Computed values

We ran GGA-PBE on hexagonal close-packed rhenium (remark: without LO-TO splitting) and found that its top zone-centre optical mode is 113 cm⁻¹.
We ran r²SCAN on monoclinic Ir3As2P4 (space group #14) and found that its K_0 is 193 GPa.
We ran GGA-PBE on BaAg2Cd2 (space group I4/mmm) and found that its volume is 27.8 A^3/atom.
We ran a search for surface states (r²SCAN) on RbPbSnTe2Cl (space group Pmn21) and found that its calculated intrusion of empty surface bands into the bulk gap is 0.00 eV, its calculated extent of occupied surface states into the band gap is 0.00 eV and its calculated part of the energy gap E_g taken up by surface states is 0.00 eV.
We ran r²SCAN+rVV10 on monoclinic MgSiO2(OH)2 (space group #6) and found that its net magnetization is 0.00 μB per atom.
When ilmenite-type MgSnO3 (space group R-3) is calculated with PET-OMAD-S (machine-learned potential), the K_0 is 148 GPa.
When tetragonal zircon BVO (space group #141) is calculated with r²SCAN, the shear modulus is 38 GPa and the E-modulus is 103 GPa.
We ran GGA-PBE on tetragonal SrNi2Ge2 (space group #139) and found that its E_form is -0.51 eV per atom.
We ran r²SCAN on alpha-magnesium antimonide and found that its wavenumber of the lowest-lying optical phonon at the Brillouin zone centre (negative if imaginary) is 77.37 cm⁻¹.
When Na2LiSbSe3 (space group P213) is calculated with HSE06, on the structure from r²SCAN+rVV10, of the electrons alone, at long wavelengths, the refractive index n (HSE06) is 2.407 and the optical birefringence from the HSE06 hybrid functional is 0.000.
When monoclinic PdTa2S6 (space group #12) is calculated with r²SCAN+rVV10, the density ρ is 6.25 g/cm³, the E_compound − E_competing phases is -29 meV/atom, the cohesive energy is 5.38 eV per atom and the total DOS at the Fermi energy is 0.07 per eV per atom.
We ran GGA-PBEsol on LuPtSi (space group P-6m2) (wavelength: 633, thickness: 10) and found that its lowest of the three principal plasma energies is 4.46 eV, its E_p,mid/E_p,max of the three principal plasma energies is 0.66, its width of the transparency window above the lowest plasmon is 0.00 eV, its 633 nm reflectivity is 60 %, its −ε_1/ε_2 at 633 nm is 0.31 and its L* colour parameter is 81.
We ran rSCAN on zincblende gallium(III) phosphide (space group #216) (-0.75% biaxial strain parallel to (001)) and found that its volume is 20.4 A^3/atom. In experiments on unstrained GaP (F-43m), the volume is 20.24 Å³/atom (diffraction).
We ran HSE on trigonal CaAl2C2 (space group #164) and found that its E_form is -0.28 eV per atom.
When triclinic Li5HF6 (space group #1) is calculated with HSE, the calculated direct gap E_g^dir is 10.40 eV, the density ρ is 2.45 g/cm³ and the E_compound − E_competing phases is 54 meV/atom.
When tetragonal perovskite PTO is calculated with GGA-PBEsol (remark: doubtful), the ε(0) is 77.6. Measurements on it find a static permittivity of 200 (perovskite, approximate value).
When B2 YZn (space group #221) is calculated with LDA, the DOS near E_F (about ±0.2 eV) is 1.179 states/eV per atom and the average Fermi velocity is 2.745 10⁵ m/s.
We ran a learned potential, on a structure that the potential relaxed and DFT didn't on monoclinic NaTi2VO6 (space group #11) and found that its volume after relaxation with a machine-learning interatomic potential instead of DFT is 12.70 A^3/atom, its MLFF formation energy E_form of the MLFF-optimised structure without DFT re-optimisation is -2.903 eV per atom and its energy relative to competing phases from a machine-learning potential, on a geometry optimized with the potential but not with DFT is 23 meV/atom.
When Sr7NiGe (space group P-6m2) (wavelength: 633, thickness: 10) is calculated with GGA-PBEsol, the b* color value (+ yellow, − blue) is 8, the chroma in the L*a*b* color space is 8, the solar absorptance of a flat surface is 36 %, the light transmittance τ_v of a layer of thickness 10 nm under daylight illumination is 54 %, the width of the photon-energy interval showing hyperbolic behaviour is 0.00 eV and the difference in %R between polarizations (λ = 633 nm) is 7 points.
We ran r²SCAN on orthorhombic La3BS6 (space group #36) and found that its max. k_t² is 1.6 %, its maximum longitudinal piezoelectric strain coefficient is 6.5 pC/N, its piezoelectric coefficient e_33 along the direction of its maximum is 0.42 C/m², its maximum effective transverse piezoelectric coefficient e31,f is 0.30 C/m², its g_33,max is 52.9 mV m/N and its maximum energy harvesting figure of merit e31,f²/ε is 0.7 GPa.
We ran LDA on PbSiGe2 (space group P-4m2) and found that its DOS near E_F (about ±0.2 eV) is 0.085 states/eV per atom, its G_VRH is 32.55 GPa, its Young's modulus (Voigt–Reuss–Hill average) is 82.89 GPa, its elastic modulus C11 is 108.8 GPa, its elastic modulus C12 is 30.41 GPa and its elastic modulus C13 is 44.51 GPa.
We ran PET-OMAD-S (machine-learned potential) on LiPF6 (space group R-3) and found that its wavenumber of the lowest-lying optical phonon at the Brillouin zone centre (negative if imaginary) is 72.74 cm⁻¹.
When cubic Al3InN4 (space group #215) is calculated with GGA-PBEsol, the aggregate shear-wave velocity V_S is 4.620 km/s and the elastic Debye temperature θ_D is 677.0 K.
We ran GGA-PBEsol on monoclinic Li4(BH4)Cl3 (space group #9) and found that its maximum effective transverse piezoelectric coefficient e31,f is 0.48 C/m² and its maximum energy harvesting figure of merit e31,f²/ε is 3.7 GPa.